Simulation summary

B3As2Sb (Imm2), +1.2% biaxial strain in the (010) plane; DFT-PBEsol; frequency of the lowest Γ-point optical mode (negative values denote imaginary frequencies): 138.7 cm-1
wolframite-type InVO₄, vanadium antisite on the indium site; DD-RSH-CAM (remark: further charges may be stable); charge-state transition level (+2/+1) referenced to the VBM: 1.64 eV; charge-state transition level (+2/+1) under the CBM: 2.23 eV
CsNi(SeO₄)₂ (R3̄, No. 148); r²SCAN+U; average partial charge on cesium by Bader partitioning: 0.92 e; average partial charge on nickel by Bader partitioning: 1.59 e; average partial charge on selenium by Bader partitioning: 2.95 e; average partial charge on oxygen by Bader partitioning: -1.05 e
Si₀.₅₅Y₀.₃₅Ta₀.₁O₁.₆₀₇N₀.₁₇₉ glass; a learned potential; mass density (ρ): 4.029 g/cm3; number density: 72.800 atoms/nm³; coordination number averaged over all cations: 5.046
SrInSn (P6̄m2, No. 187); DFT-r2SCAN; volume: 32.2 Å³/atom
ordered Mg₀.₅Zn₀.₅Se(010) slab (Pmc2₁, No. 26), 21.3 Å thick film; PET-MAD-S 1.6 (machine-learned potential); specific surface energy: 0.53 J/m^2
amorphous Sn45Zn21Ga20Zr14 oxide; r²SCAN+rVV10 (remark: a learned potential made the glass; this method failed its lab check; its conductivities tend to be low); AF thermal conductivity at 600 K: 1.02 W/m·K
Hf₂ZrInN (P4/mmm, No. 123); DFT-r2SCAN (remark: metallic, and in good metals electrons carry most of the heat); B/G ratio: 2.52; vl: 4.65 km/s; sound velocity vT (shear mode): 2.37 km/s; mean sound velocity vm: 2.66 km/s; TD: 302 K; minimal lattice thermal conductivity (k_min): 0.76 W/m·K
AuGaTe₂(001) slab (I4̄2m, No. 121); DFT-r2SCAN; specific surface energy: 0.11 J/m^2
Cu₃Ga₄Se₈ (C2, No. 5); r²SCAN+rVV10; ΔEf: -0.56 eV per atom
La8CoIr2 (C2/m); DFT-r2SCAN; hyperbolic window width: 0.00 eV; average interband dielectric loss factor ε″ over the 800–2500 nm band: 43
Zr₂Ni₉In (P4/mmm, No. 123); DFT-r2SCAN; average partial charge on zirconium by Bader partitioning: 1.57 e; average partial charge on nickel by Bader partitioning: -0.41 e; average partial charge on indium by Bader partitioning: 0.54 e
CaCu₂Sb₂ (I4/mmm, No. 139); DFT-r2SCAN; interband contribution to ε2 at 3 eV: 14; interband contribution to ε2 at 5 eV: 6.5
SrMgSn(101) slab (Pnma, No. 62), SrSn-terminated, with Sr beneath; DFT-r2SCAN; Sr surface-atom displacement along the outward normal, referenced to the slab center: 0.15 Å; Sn surface-atom displacement along the outward normal, referenced to the slab center: -0.08 Å
NbPd₂ (Immm, No. 71), 4 GPa; TM; calculated Eg: 0.00 eV
Zr₄Fe₂In₅ (P2/m, No. 10); DFT-r2SCAN; slope of ln(magnetic moment) vs. ln(volume): 1.88; modulus of hydrostatic compression: 93.4 GPa
YAl₇N₈ (Cm, No. 8), neutral V_Al defect; DFT-r2SCAN; ΔM_tot per vacancy: 1 Bohr magnetons
Zr₄TiRuN₆ (Amm2, No. 38); TM (remark: doubtful: it includes the strain energy of another functional's geometry); ΔEf: -1.33 eV per atom
TaPdPtCu (I4̄m2, No. 119); DFT-r2SCAN; volume: 14.6 Å³/atom
Zr₃NiO (Cmcm, No. 63); DFT-r2SCAN; volume: 16.0 Å³/atom
Ruddlesden–Popper Li₂SrNb₂O₇ (Cmcm, No. 63); DFT-r2SCAN; energy above the convex hull: 6 meV atom⁻¹; cohesion energy: 6.06 eV per atom; calculated density: 4.71 g/cm3
Li2CdUCl8 (P2/m); r²SCAN+U; m(U): 1.88 Bohr magnetons
orthorhombic Pd₇Se₄(010)/TiO₂(101) (I4₁/amd) interface; r²SCAN+rVV10; minimum distance across the interface d_min: 2.18 Å
BTe3O3F15 (P63/m), -1.5% biaxial strain in the (0001) plane; r²SCAN+D3(BJ); volume: 13.8 Å³/atom; vs expt.: unstrained BTe3O3F15 (P63/m): volume 15.40 Å³/atom (diffraction)